{"compound": "tetragonal TaTe4(110) on cubic Mg2Sn(110)", "method": "r2SCAN+rVV10", "remark": "this method failed a lab check: work of separation", "work of separation [J/m²]": 0.61}
{"compound": "Au4Zn2In", "space_group": "R-3m", "method": "r2SCAN meta-GGA", "interband ε2 (3 eV)": 5.3, "interband ε2 (5 eV)": 3.7}
{"compound": "Cu17Au5Bi2", "space_group": "I4/mmm", "method": "r2SCAN meta-GGA", "formation energy [eV/atom]": 0.00}
{"compound": "MgNa2SnSe4", "space_group": "I-4", "method": "r2SCAN+SOC", "volume [Å³/atom]": 29.4}
{"compound": "TlMnZrTe3", "space_group": "Cmcm", "method": "r2SCAN+rVV10", "magnetic moment [μB/atom]": 0.67}
{"compound": "Na2CaZrSi2O7F2", "space_group": "P21/c", "system": "hydrogen interstitial defect", "method": "HSE06 hybrid DFT", "transition level above valence band (+1/-1) [eV]": 4.60, "transition level below conduction band (+1/-1) [eV]": 2.13}
{"compound": "Zn3Al2Se6", "space_group": "R3", "method": "r2SCAN meta-GGA", "volume [Å³/atom]": 23.9}
{"compound": "Na2BO2(OH)", "space_group": "Pnma", "method": "r2SCAN meta-GGA", "volume [Å³/atom]": 10.4, "measured": "volume = 10.67 Å³/atom (diffraction)"}
{"compound": "Al2ZnSnN4", "space_group": "Pm", "method": "PET-OMAD-S (machine-learned potential)", "remark": "without LO-TO splitting", "highest zone-center phonon [cm-1]": 721}
{"compound": "HfZrO4", "space_group": "Pc", "system": "oxygen–hafnium divacancy, alloy in an ordered configuration", "method": "PBE0", "remark": "v_Hf can rearrange into a lower defect", "binding energy (positive if they attract) (v_Hf(-4) + v_O(+2) → v_Hf–v_O(-2)) [eV]": 3.00, "binding energy (positive if they attract) (v_Hf(-4) + v_O(+1) → v_Hf–v_O(-3)) [eV]": 1.73}
{"compound": "CsAuF6", "space_group": "R-3", "system": "-2% biaxial strain in the (10-10) plane", "method": "DFT (PBEsol)", "energy relative to the unstrained cell [meV/atom]": 1.261, "mean in-plane stress, positive in tension [GPa]": -0.568}
{"compound": "Yb(HF)(BF4)2F", "space_group": "P21/m", "method": "r2SCAN meta-GGA", "formation energy [eV/atom]": -3.16}